Computed values

Q: What does r²SCAN give for trigonal Ti8Si2C3N3 in #164?
A: The titanium 3d occupation number per atom is 2.7, the centroid of the occupied Ti 3d PDOS (EF = 0) is -3.29 eV, the silicon 3p occupation number per atom is 2.9, the centroid of the occupied Si 3p PDOS (EF = 0) is -3.57 eV, the carbon 2p occupation number per atom is 3.3 and the centroid of the occupied C 2p PDOS (EF = 0) is -3.44 eV.

Task: estimate the r2SCAN+U and PBEsol+U result for BaNi3FeO8 in C2/m.
Answer: static dielectric constant 12.8

Q: What does HSE give for rhombohedral SrSnSe2 in #166?
A: The m*_DOS,h (HSE06) is 0.34 m0, the electron density-of-states effective mass (HSE06) is 0.28 m0, the hole Fermi surface complexity factor (HSE06) is 0.9, the mh* in the lightest direction (HSE06) is 0.33 m0, the HSE06 hole effective mass along the heaviest direction is 0.40 m0 and the min[E_VB1(k) − E_VB2(k)] for the top two valence bands near the VBM (HSE06) is 1.24 eV.

Q: What does HSE give for orthorhombic MgCu2SiSe4 in #31 (+1% axial strain in the [010] direction)?
A: The a is 7.946 Å, the unit cell dimension b is 6.899 Å, the cell length c is 6.524 Å, the mass per unit volume is 4.600 g cm⁻³, the average distance from each atom to its closest neighbor is 2.358 Å and the shortest center-to-vertex distance in the Se coordination polyhedron is 2.286 Å.
Experiment gives MgCu2SiSe4 (Pmn21) a = 7.953, b = 6.797, c = 6.507 Å (single crystal, 293 K, single-crystal X-ray diffraction, on the paper's own axes). Experiment gives unstrained MgCu2SiSe4 (orthorhombic, Pmn21) a density of 4.676 g/cm³ (single crystal, calculated from X-ray cell).

Q: What does r²SCAN give for Ba2YbCu4O8 in Cmmm?
A: The shortest Cu–O distance is 1.82 Å, the shortest Yb–O distance is 2.37 Å and the shortest Ba–O distance is 2.73 Å.

Task: estimate the r2SCAN+rVV10 with HSE06 band edges result for Te vacancy in SrCaTeSe in R3m (in the growth that favours it most) (remark: further charges may be stable).
Answer: energy of formation for net charge +2 with the electron chemical potential at the VBM -2.58 eV, energy of formation for net charge +1 with the electron chemical potential at the VBM -1.45 eV and energy of formation for net charge 0 with the electron chemical potential at the VBM 0.63 eV

Task: estimate the r²SCAN result for hexagonal Y3PdZn3Si2 in #189.
Answer: Fermi-surface rms of the electron group velocity 0.35 ×10⁶ m/s, logarithmic average phonon frequency ω_log 15 meV, Allen–Dynes root-mean-square phonon frequency ω2 19 meV, λ⟨(ħω)²⟩ 160 meV², phonon energy at 50% of the integrated e-ph coupling strength λ 15 meV and maximum phonon energy 40 meV

Task: estimate the r2SCAN+rVV10 shifted to the HSE06 gap result for monoclinic Rb3Pb2PaS6 in #12.
Answer: energy at which direct absorption first reaches 1 per micrometre 3.23 eV, calculated onset energy in excess of the band gap Eg 0.55 eV, energy at which direct absorption first reaches 10 per micrometre 3.56 eV, α_direct at λ = 589 nm 0.00 per μm and ideal PCE at 0.5 μm absorber thickness (direct transitions only) 2.6 %